First-principles data

[hybrid DFT (HSE06)] AlInGa2S4Se2 [P1], +2.4% uniaxial strain along [010], other dimensions held: lowest optical phonon frequency at Γ (imaginary shown as negative) = 46.62 1/cm
[DFT (r2SCAN)] orthorhombic La3Pt4Zn4 [Immm]: s11(0 K) = 15.0 1/TPa, s22(0 K) = 19.5 1/TPa, s33(0 K) = 9.12 1/TPa, s12(0 K) = -11.1 1/TPa, s13(0 K) = -1.86 1/TPa, s23(0 K) = -3.85 1/TPa
[r²SCAN+rVV10 and r²SCAN] cubic Cs3BiO3 [P213]: elastic constant C11 = 28.1 GPa, elastic constant C12 = 17.7 GPa, elastic constant C44 = 10.7 GPa
[r²SCAN+rVV10 with dielectric-dependent hybrid r²SCAN band edges] CuInS2(110)/CuAlSe2(110) interface, coincidence cell 2 (remark: this method missed its lab check): conduction-band offset (CuInS2 minus CuAlSe2) = -1.28 eV
[hybrid DFT (HSE06)] monoclinic Bi2FePdO6 [P21/c]: calculated minimum direct energy gap = 1.80 eV
[DFT (r2SCAN)] hexagonal LaSeF [P-6m2]: effective e33 along the optimum direction = 0.83 C/m2, maximum longitudinal piezoelectric strain coefficient = 10.4 pC/N, largest shear component of the piezoelectric strain tensor = 20.8 pC/N, absolute value of the hydrostatic piezoelectric charge coefficient = 0.0 pC/N, longitudinal piezoelectric g constant maximised over direction = 68.4 mV m/N, largest squared electromechanical coupling coefficient for thickness vibration = 2.9 %
[r²SCAN+rVV10] rhombohedral Tl2BiGaI6 [R3]: energy above the ground-state hull = 86 meV per atom, cohesive energy = 2.42 eV atom⁻¹, mass density = 5.63 g/cm3, formation energy with SOC = -0.454 eV atom⁻¹
[r²SCAN+rVV10] TlCl2Br [Cm], at 4.5 GPa: average volume per atom = 24.7 Å³ per atom
[r²SCAN+U] Ba2Co9O14 [R-3]: total magnetic moment per atom = 0.36 μB per atom
[r²SCAN+rVV10 shifted to the HSE06 gap] Sr2P3 [P21/c]: refractive index extrapolated to infinite wavelength = 3.03, high-frequency dielectric constant ε∞ = 9.21, refractive index at 589 nm = 3.84, optical anisotropy Δn in the long-wavelength limit = 0.234, Δn(589 nm) = 0.709, E_onset (direct absorption, α = 1/μm) = 1.82 eV
[DFT (r2SCAN)] CaPb3 [Pm-3m]: average volume per atom = 29.7 Å³ per atom [observed: volume = 29.25 Å³/atom (diffraction)]
[DFT (r2SCAN)] tetragonal Ni2RhAu [P4/mmm]: Vzz(Ni) = -1.77 ×10²¹ V/m², Ni quadrupolar asymmetry parameter ηQ = 0.00, magnitude of the Ni quadrupole coupling constant = 6.92 MHz, highest pure quadrupole resonance frequency of nickel = 3.46 MHz, Rh quadrupolar asymmetry parameter ηQ = 0.00
[DFT (r2SCAN)] MgPd [P4/mmm]: mass density = 6.93 g/cm3, cohesive energy = 3.62 eV atom⁻¹, density of states at the Fermi energy = 0.323 per eV per atom
[DFT (r2SCAN)] tetragonal ZrPdCuSi2 [I-4m2], dilute Au impurity (remark: it replaces Pd): dissolution energy at saturation = 0.17 eV, change in volume on solute incorporation = 3.0 Å³ per solute atom
[GW (G0W0@r²SCAN)] monoclinic CsBi2NbSe6 [C2/m]: calculated direct band gap = 1.317 eV
[DFT (r2SCAN)] monoclinic La2B2C3 [C2/m]: avg. Bader vol. (La) = 21.3 Å³, avg. Bader vol. (B) = 5.1 Å³, avg. Bader vol. (C) = 20.5 Å³
[DFT (r2SCAN)] orthorhombic Gd3Cu4Ge4 [Immm]: bulk modulus B = 104 GPa
[vdW-DF2] RbAgS3, (001) film, about 10 Å thick (on the ordered crystal's own axes): CBM depth below vacuum = 3.51 eV
[DFT (r2SCAN)] orthorhombic Pd6GaAl5 [Immm]: electronic density of states at the Fermi level N(EF) = 0.30 per eV per atom
[PBEsol, with the gap widened to HSE06's] InAl2Sb3 [Imm2]: high-frequency dielectric constant with the band gap corrected to the HSE06 value = 11.0, total (electronic + ionic) dielectric constant with the gap shifted to that of HSE06 = 12.6
[r²SCAN+U] A-site-ordered perovskite YCu3Mn4O12: Mn quadrupolar asymmetry parameter ηQ = 0.00, magnitude of the Mn quadrupole coupling constant = 10.1 MHz, highest pure quadrupole resonance frequency of manganese = 3.03 MHz, Vzz(O) = -7.93 ×10²¹ V/m², O quadrupolar asymmetry parameter ηQ = 0.89, magnitude of the O quadrupole coupling constant = 4.91 MHz
[r²SCAN+rVV10] triclinic LiHCO3 [P-1]: minimum H–O interatomic distance = 1.02 Å, minimum C–O interatomic distance = 1.26 Å, minimum Li–O interatomic distance = 1.94 Å
[DFT (r2SCAN)] monoclinic BaCaN4 [C2]: bulk modulus B = 56 GPa
[r²SCAN+rVV10] monoclinic TiAsTe4 [C2/m]: ρλ along the worst axis = 41.1 ×10⁻¹⁶ Ω m²